Simulation summary

| Compound | Symmetry | Case | Method | Remark | Result | measured |
|---|---|---|---|---|---|---|
| a-HfAlON (28.6 at.% Hf, 10.6 at.% Al, 36.5 at.% O and 24.3 at.% N) | - | - | r²SCAN+rVV10 | a learned potential made the glass; this method failed its lab check; its conductivities tend to be low | k_AF (T = 100 K) 0.365 W/m·K; k_AF (T = 150 K) 0.506 W/m·K; k_AF (T = 200 K) 0.621 W/m·K; k_AF (T = 250 K) 0.708 W/m·K; k_AF (T = 400 K) 0.858 W/m·K; k_AF (T = 500 K) 0.907 W/m·K | - |
| L12 ScIn₃ | - | - | r2SCAN meta-GGA | - | imaginary part of the interband dielectric function at 3 eV 13; imaginary part of the interband dielectric function at 5 eV 7.3 | - |
| Mg₂Pt₃O₈ | C2/m, monoclinic | substitutional Sc impurity at the Mg site | r²SCAN with HSE06 band edges | - | (+/0) CTL above the VBM 2.01 eV; (+/0) CTL below the CBM 1.04 eV; (0/-) CTL above the VBM 2.21 eV; (0/-) CTL below the CBM 0.83 eV | - |
| GeOSe | C2 | - | r²SCAN+rVV10 | - | C11 93.9 GPa; C12 17.3 GPa; C13 13.3 GPa; C22 38.7 GPa; C23 3.2 GPa; C33 23.3 GPa | - |
| ScIn(BO₃)₂ | R-3, rhombohedral | - | r²SCAN with HSE06 band edges | - | n-type Fermi-level limit below the conduction band edge 0.91 eV | - |
| a-Ge–Te–Se (34 at.% Ge, 42 at.% Te and 24 at.% Se) | - | - | r²SCAN+rVV10 | a learned potential made the glass | phonon heat capacity C_v(100 K) in the harmonic approximation 0.191 kJ/(kg K); phonon heat capacity C_v(150 K) in the harmonic approximation 0.221 kJ/(kg K); phonon heat capacity C_v(200 K) in the harmonic approximation 0.235 kJ/(kg K); phonon heat capacity C_v(250 K) in the harmonic approximation 0.242 kJ/(kg K); phonon heat capacity C_v(300 K) in the harmonic approximation 0.246 kJ/(kg K); phonon heat capacity C_v(400 K) in the harmonic approximation 0.251 kJ/(kg K) | - |
| Ag4CdGe2S7 | Cc | - | r2SCAN meta-GGA | - | volume per atom 22.7 Å3/atom | volume = 22.37 Å³/atom (diffraction) |
| Al2GeO4F2 | Pnma | - | r2SCAN meta-GGA | - | first-neighbor distance r(Ge–O) 1.75 Å; first-neighbor distance r(Al–F) 1.82 Å | - |
| NaCaBiO₄ | P4₁22, tetragonal | - | HSE06 hybrid DFT | - | calculated bandgap energy 3.02 eV | - |
| Rb3Ag4Cl9 | R-3m | - | r²SCAN+rVV10 | - | C11 49.2 GPa; C12 25.8 GPa; C13 23.8 GPa; C33 54.6 GPa; C44 5.5 GPa; C14 -0.7 GPa | - |
| Zr₃RuRh₂Ga₃ | P-62m, hexagonal | - | r2SCAN meta-GGA | - | size of the Ru NMR quadrupolar coupling C_Q 185 MHz; highest Ru NQR frequency 55.4 MHz; Rh-site V_zz 15.0 ×10²¹ V/m²; asymmetry parameter of the electric field gradient at Rh 0.00; Ga-site V_zz 4.91 ×10²¹ V/m²; asymmetry parameter of the electric field gradient at Ga 0.28 | - |
| LiCu2SbS4 | I-42m | - | BLYP | - | formation energy -0.47 eV per atom | - |
| HgCd₂Te₃ | Cmc2₁, orthorhombic | substitutional Li impurity at the Hg site, at the chemical potential limit most favorable to the defect | r²SCAN+rVV10 with HSE06 band edges | - | formation energy at the VBM for charge state +1 1.44 eV; formation energy at the VBM for charge state 0 0.69 eV; formation energy at the VBM for charge state -1 0.73 eV | - |
| YAu4Zn3 | R-3m | Zr substituting for Y, 1 in 4 | OFR2 | - | DOS near E_F (about ±0.4 eV) 0.374 states/eV per atom | - |
| Ca₄Bi₂O₉ | P-3c1, trigonal | - | r2SCAN meta-GGA | - | bulk elastic modulus 110 GPa | - |
| Ta2Ni2Ir | P4/mbm | - | r2SCAN meta-GGA | - | unscreened Drude plasma energy 3.45 eV; minimum Drude plasma frequency over polarization directions 2.53 eV; lowest plasmon energy 20.51 eV; solar energy absorption of an opaque layer 46 %; daylight transmittance of a 10 nm film 20 %; spectral width of the indefinite-permittivity range 0.00 eV | - |